Simulation summary

| crystal | symmetry | system | theory | remark | average volume per atom [Å3/atom] | observed |
|---|---|---|---|---|---|---|
| Cd4Zn3S5Te2 | R3m | at 1.5 GPa | r2SCAN+D3(BJ) | - | 24.3 | - |
| R-phase NiTi | P-3, #147 | +0.5% strain applied along the [0001] axis | HSE06 hybrid DFT | doubtful: the cell may not be fully relaxed | 13.4 | unstrained NiTi (P-3): volume 13.66 Å³/atom (diffraction) |
| Nb₂GaC MAX phase | P6₃/mmc, #194 | +0.5% strain applied along the [0001] axis | HSE06 hybrid DFT | - | 14.3 | - |
| PbHBrF₂ | P2₁/m, #11 | - | r2SCAN meta-GGA | - | 16.8 | - |
| 2H-CuAlO₂ | P6₃/mmc, #194 | +0.8% strain applied along the [11-20] axis | PET-OMat-S (machine-learned potential) | - | 10.3 | unstrained CuAlO2 (P63/mmc): volume 9.99 Å³/atom (diffraction) |
| La₂Co₄InGa₃ | P-4m2, #115 | - | r2SCAN meta-GGA | - | 17.7 | - |
| MgHg₃ZnTe₅ | R3m, #160 | - | r2SCAN meta-GGA | - | 33.8 | - |
| CoSO₄ | I-4, #82 | - | r2SCAN+U | - | 15.3 | CoSO4 (Pnma): volume 11.45 Å³/atom (diffraction) |
| Ba₃Cu₂Cd₂Sb₄ | P-3m1, #164 | - | r2SCAN+rVV10 | - | 30.2 | - |
| Ta₂NbGe₂ | P4/mbm, #127 | - | r2SCAN+SOC | - | 16.6 | - |
| La₂Pd₂In | P4/mbm, #127 | - | MACE-MPA-0 (machine-learned potential) | - | 25.3 | - |
| C₄H₁₂Cl₄FeN | Pma2, #28 | - | r2SCAN+rVV10 | - | 12.4 | volume 13.50 Å³/atom (295 K, diffraction) |
| Lu₃CuGeS₇ | P6₃, #173 | - | r2SCAN meta-GGA | - | 19.8 | - |
| C₅H₆S₄ | C2/c, #15 | - | r2SCAN+rVV10 | - | 12.9 | volume 13.68 Å³/atom (293 K, diffraction) |
| LiFeAlF₆ | P4₂nm, #102 | - | r2SCAN+U | - | 10.5 | - |
| K₃Y₃USe₈ | R-3m, #166 | - | r2SCAN+rVV10 | - | 30.5 | - |
| ZrPtGa | P6₃/mmc, #194 | - | HSE06 hybrid DFT | - | 17.1 | - |
| RuIrNi₄Al₂C | P4/mmm, #123 | +1.2% strain applied along the [110] axis | r2SCAN meta-GGA | - | 11.7 | - |
| Hg₃ZnSe₄ | R3m, #160 | biaxial ε∥ = +2%, (11-20) plane | SG4 | - | 27.8 | - |
| Ca₄YScTe₆ | C2/m, #12 | - | r2SCAN meta-GGA | - | 30.3 | - |
| Sr₃GeO₄ | Amm2, #38 | - | vdW-DF2 | - | 17.7 | - |
| CaAuGe | P-6m2, #187 | - | PET-OMat-S (machine-learned potential) | - | 21.5 | CaAuGe (Pnma): volume 20.76 Å³/atom (diffraction) |
| Si3Ge2Sn | P3m1 | - | DFT (PBEsol) | - | 23.1 | - |
| CrAs₂ | P-6m2, #187 | - | SCAN | - | 16.8 | - |
| Fe7Ni | Pmmm | - | PET-OMat-S (machine-learned potential) | - | 11.5 | - |
| Pd₂InGaSn₂ | P-4m2, #115 | - | AM05 | - | 20.8 | - |
| NaIrS2 | R-3m | - | MACE-MPA-0+D3(BJ) (machine-learned potential) | - | 17.0 | - |
| NaCdGe | Imm2, #44 | - | r2SCAN meta-GGA | - | 22.4 | - |
| FePtNi4 | P2/m | - | HSE06 hybrid DFT | - | 12.1 | - |
| tetrabasic lead sulfate (Pb₅SO₈) | - | - | PET-OMAD-S (machine-learned potential) | - | 17.7 | volume 17.52 Å³/atom (diffraction) |
| Zr₂MnIr₂RhAl₂ | P-4m2, #115 | - | MACE-MPA-0 (machine-learned potential) | - | 15.8 | - |
| C₂H₅N₄O₃PZn | P2₁/c, #14 | - | r2SCAN+rVV10 | - | 10.8 | volume 11.30 Å³/atom (298 K, diffraction) |